Calculated properties

Pr2BiN (space group P4/nmm); hybrid DFT (HSE06) (remark: 4f levels left out); theoretical VBM–CBM gap: 0.0 eV
Sr2MgTeO6 (space group R-3); DFT (r2SCAN); theoretical VBM–CBM gap: 3.5 eV
Ta6Ni7 (space group R-3m), (10-11) surface, 12.3 Å film; DFT-LDA; theoretical VBM–CBM gap: 0.0 eV
cubic PbHfO3; evGW0@r2SCAN; theoretical VBM–CBM gap: 3.0 eV; vs observed: PbHfO3 (perovskite, Pbam): band gap 3.4 eV (optical measurement)
Fr5HBr4 (space group I4/mmm); hybrid DFT (HSE06); theoretical VBM–CBM gap: 3.4 eV
UCTe (space group P4/nmm); hybrid DFT (HSE06); theoretical VBM–CBM gap: 0.0 eV
Rb2Cd2PdCl8 (space group C2/m); hybrid DFT (HSE06); theoretical VBM–CBM gap: 3.4 eV
LiN3·H2O (space group P6_3/mcm); hybrid DFT (HSE06); theoretical VBM–CBM gap: 5.0 eV
BaUBr6 (space group Cc); hybrid DFT (HSE06); theoretical VBM–CBM gap: 3.0 eV
Mg2MnSe3 (space group Imm2); GW (G0W0 from r2SCAN); theoretical VBM–CBM gap: 3.9 eV
AlO (space group Immm), with the lattice vectors of GaO; GLLB-SC; theoretical VBM–CBM gap: 4.3 eV
ordered In0.125Al0.875N (space group Cm); DFT (r2SCAN); theoretical VBM–CBM gap: 3.8 eV
Cu2MgO4 (space group I4_1/amd); r2SCAN+U; theoretical VBM–CBM gap: 1.0 eV
CrNi4Au3 (space group I4/mmm), with the lattice vectors of CrPt4Au3; DFT (r2SCAN); theoretical VBM–CBM gap: 0.0 eV
In2Te2Se (space group Cc); DD-r2SCANH with spin-orbit coupling; theoretical VBM–CBM gap: 1.7 eV
Ca2HfS2Se2 (space group I4/mmm); N12-SX; theoretical VBM–CBM gap: 0.9 eV